r²SCAN gives Ni3Bi2Se2 (C2/m) an imaginary dielectric function ε_2 (interband only) at 0.5 eV of 44, an imaginary dielectric function ε_2 (interband only) at 0.75 eV of 36, an imaginary dielectric function ε_2 (interband only) at 1 eV of 30, an imaginary dielectric function ε_2 (interband only) at 1.25 eV of 26, an imaginary dielectric function ε_2 (interband only) at 1.5 eV of 25 and an imaginary dielectric function ε_2 (interband only) at 2 eV of 18.
HSE06 gives PaCeC2 (R-3m) (remark: the magnetic order is undecided) a magnetization M of 0.3 μB/atom.
r²SCAN gives the BaSbF5(011) surface (Pbcm) (top layer F, then F, F, F and SbF, from the bulk band edges) a surface IP of 6.9 eV.
HSE06 predicts that C11H16N6O6 (P-1) has a calculated smallest valence-to-conduction band separation at the same k-point of 4.65 eV and a calculated E_g^SOC of 4.63 eV.
r2SCAN+rVV10 gives PdSi2 (Fm-3m) a near-Fermi-level density of states (DOS, window half-width ≈ 0.4 eV) of 0.271 states/eV per atom.
Measurements on Sb2S3 (Pnma) find a formation enthalpy of -151.7 kJ/mol (298 K, EMF of concentration cells). r2SCAN+D3(BJ) gives Sb2S3 (P21/m) a ΔH_f of -0.3 eV per atom.
r2SCAN+U predicts that CrMg2SbO6 (P2_1/m) has a stiffness matrix element C11 of 302 GPa, a stiffness matrix element C12 of 102 GPa, a stiffness matrix element C13 of 125 GPa, a stiffness matrix element C22 of 334 GPa, a stiffness matrix element C23 of 106 GPa and a stiffness matrix element C33 of 380 GPa.
r²SCAN predicts that AlIn3Sc4 (P4/mmm) has an average volume per atom of 22 Å³ per atom.
r2SCAN+U gives CoNa2GeO4 (Pmn2_1) (temperature: 600 K) a median free path of the heat carriers of 19 nm, a median group velocity v_g of the heat carriers of 2.7 km/s and a κ-weighted median phonon relaxation time of 6.1 ps.
SevenNet-l3i5 (machine-learned potential) predicts that NiSc2B4 (Ibam) has a ΔH_f of -0.1 eV per atom.
r²SCAN predicts that SrPd4Sn2 (P42/mnm) has a volume-normalised absorption cross-section of a small spherical particle in water over 400–700 nm of 24 μm²/μm³ and a volume-normalised absorption cross-section of a small spherical particle in water over 700–1350 nm of 5.2 μm²/μm³.
r2SCAN+rVV10 gives InTeBr (P2_1/c) a n(In 5s) per atom summed over filled states of 1.1, a band center ε_5s − E_VBM of occupied In states of -5.34 eV, a n(In 5p) per atom summed over filled states of 1.6, a n(Te 5s) per atom summed over filled states of 1.7, a band center ε_5s − E_VBM of occupied Te states of -10.28 eV and a n(Te 5p) per atom summed over filled states of 4.2.
r2SCAN with HSE06 band edges gives TaNi2 on GaP(001) (remark: this method failed its lab check) a φ_Bn of 1.12 eV and a φ_Bp of 1.11 eV.
r²SCAN predicts that the AgErTe2(001) surface (P-42_1m) (9.4 Å thick film) (remark: doubtful: the cell isn't fully relaxed) has a magnetization M of 0.7 μB/atom.
HSE06 + spin-orbit coupling gives holes in K4BeAs2 (R-3m) (remark: The holes are so heavy that they may hop rather than move in bands, which the calculation assumes) a S at carrier concentration 1e+18 cm⁻³ and T = 600 K of 812 μV K⁻¹, a S at carrier concentration 1e+19 cm⁻³ and T = 600 K of 613 μV K⁻¹, a S at carrier concentration 1e+20 cm⁻³ and T = 600 K of 415 μV K⁻¹ and a S at carrier concentration 1e+21 cm⁻³ and T = 600 K of 213 μV K⁻¹.
r2SCAN+rVV10 gives In2CuSe2S2 (C2) a resistivity–mean free path product along the worst axis of 32.4 ×10⁻¹⁶ Ω m² and a transport spin polarization P_t of -30 %.